DFT results

Crystal & Space group & Method & Result & lab value \\
\hline
ZrSnO4 & I41/a & r2SCAN meta-GGA & principal EFG component Vzz at the O site 6.17 ×10²¹ V/m²; asymmetry parameter η of the O EFG tensor 0.31; O NQCC (absolute value) 3.82 MHz; position of the highest-frequency peak in the oxygen NQR spectrum 1.13 MHz & - \\
Cu2HgRuSe4 & P21 & r²SCAN+rVV10 & D_calc 8.04 g/cm3; energy above the lowest-energy combination of other phases 72 meV/atom; cohesive energy Ec 3.57 eV/atom; DOS at EF 0.03 per eV per atom & - \\
K2CrSe3 & C2/c & HSE06 hybrid DFT & calculated smallest valence-to-conduction band separation at the same k-point 0.46 eV & - \\
HfLa2O5 & Pnma, no. 62 & r²SCAN shifted to the HSE06 gap & direct optical absorption onset E_onset at 1 μm⁻¹ 5.83 eV; calculated blueshift of the absorption onset from the bandgap 0.26 eV; direct optical absorption onset E_onset at 10 μm⁻¹ 6.04 eV; direct-transition absorption coefficient α(589 nm) 0.00 per μm; ideal solar conversion efficiency of a 0.5 micron thick PV cell without phonon-assisted absorption 0.0 % & - \\
Zn3RhSr4 & Pmm2, no. 25 & r2SCAN meta-GGA & plasma frequency 3.2 eV; Fermi velocity vF (rms) 0.45 ×10⁶ m/s; N_↑(EF) + N_↓(EF) 0.55 per eV per atom; dimensionless electron–phonon coupling (EPC) strength λ 0.35; electron–phonon transport coupling constant λtr 0.36; λtr-weighted median phonon energy 9.5 meV & - \\
SrKPS4 & Pnma, no. 62 & r2SCAN meta-GGA & non-SOC r2SCAN band gap 3.02 eV & band gap = 3.92 eV (orthorhombic, TlEuPS4 type, powder, 300 K, UV-vis diffuse reflectance) \\
ScTiAs & P4/nmm & r2SCAN meta-GGA & electronic DOS at the Fermi energy 0.77 per eV per atom & - \\
C3H6N8Na2O4 & P-1, no. 2 & r²SCAN + spin-orbit coupling & valence-band spin splitting 0.00 meV; linear-in-k valence-band spin-splitting parameter 0.00 eV Å; SOC-induced conduction-band spin splitting 0.00 meV; linear spin-splitting coefficient of the conduction band 0.00 eV Å & - \\